Calculated properties

## AlB2-type YSi2
revPBE results
volume: 19.5 Å^3/atom
observed: volume = 17.71 Å³/atom (diffraction)

## Y6PtSe2S3 (space group C2/m)
r²SCAN results
elastic tensor component C44: 74.9 GPa
elastic tensor component C55: 37.2 GPa
elastic tensor component C66: 38.1 GPa
elastic tensor component C15: 14.9 GPa
elastic tensor component C25: -13.4 GPa
elastic tensor component C35: -7.1 GPa

## ZnGa3 (space group Cmmm)
r²SCAN results
ΔHf: 0.13 eV per atom

## MgNi2O3 (space group P-3m1)
r²SCAN results
magnetic transition temperature (MFA): 384 K
asymptotic Curie temperature: -247 K
highest magnon speed: 34 km/s
minimum spin-wave velocity: 14 km/s